Simulation summary

When zinc-blende ZnS in F-43m (+1% biaxial strain in the (001) plane) is calculated with hybrid DFT (HSE06), the calculated energy gap is 3.40 eV. Experimentally, unstrained ZnS (β, F-43m) has a band gap of 3.6 eV (0 K).

We ran DFT (r2SCAN) on cubic lanthanum dihydride (+1% biaxial strain in the (001) plane) and found that its lowest zone-center optical phonon frequency (negative if imaginary) is 797.3 cm-1, its phonon-induced electrical resistivity parallel to the basal plane at 300 K is 22.65 μΩ cm, its ρph(300 K) along c is 21.36 μΩ cm, its electron-phonon coupling strength λ is 0.262 and its mean free path of electrons at 300 K is 7.968 nm. As measured, unstrained LaH2 (Fm-3m) has a resistivity of 30 μΩ cm (295 K).